Simulation summary

* orthorhombic Sr3Zn2Al9 (space group Immm): r2SCAN calculated band gap 0.0 eV
* cubic Cs6O(AsO4)Br (space group F-43m): HSE06 calculated band gap 3.1 eV
* tetragonal Ba4SiP4 (space group P42/nmc): r2SCAN+rVV10 calculated band gap 0.6 eV
* orthorhombic HfTi2Cu4Si4 (space group Imm2), -0.5% biaxial strain in the (010) plane: PBEsol calculated band gap 0.0 eV
* tetragonal SrIn2Ge (space group P4/mmm): HSE06 calculated band gap 0.0 eV
* zinc-blende GaSb (space group F-43m): HSE06 calculated band gap 0.9 eV; vs experimental value: band gap = 0.7 eV (sphalerite)
* MgCdZnHgS4 (space group Pmm2), on the lattice of MgCdZnHgSe4: HSE06 calculated band gap 1.8 eV
* orthorhombic RbNaReH9 (space group Pnma): HSE06 calculated band gap 6.6 eV
* TiSn2O4 (space group P42/mbc): r2SCAN calculated band gap 1.2 eV; vs experimental value: band gap = 1.5 eV (powder, surface photovoltage spectroscopy)
* tetragonal FrCa2Ta3O10 (space group P4/mmm): r2SCAN calculated band gap 2.7 eV
* ScNbNi2Sn2 (space group R3m): HSE06 calculated band gap 0.6 eV
* tetragonal ordered CsCaAs0.5Sb0.5 (space group P4mm): HSE06 calculated band gap 2.2 eV
* Cs3Yb(SO4)3 (space group Cc): HSE06 calculated band gap 4.4 eV
* Y2ScAlO6 (space group R-3), +1.6% uniaxial strain along [0001]: LDA calculated band gap 4.5 eV
* orthorhombic ZrNiGe (space group Pnma), on the lattice of TiNiGe: SCAN calculated band gap 0.0 eV
* tetragonal NiCo2Ge2 (space group P4/mbm): GAM calculated band gap 0.0 eV